Calculated properties

We ran a Pourbaix diagram (r2SCAN, with tabulated energies of ions and oxides) on β1-NiZn (pH: 7) and found that its thermodynamic driving force for aqueous decomposition at pH 7 and a potential of 0 V is 0.27 eV atom⁻¹, its fraction of atoms, not counting oxygen and hydrogen, that pass into solution or the gas phase at pH 7 and a potential of 0 V is 50 % and its PBR based on oxygen-containing solid products (pH 7, 0 V) is 0.0.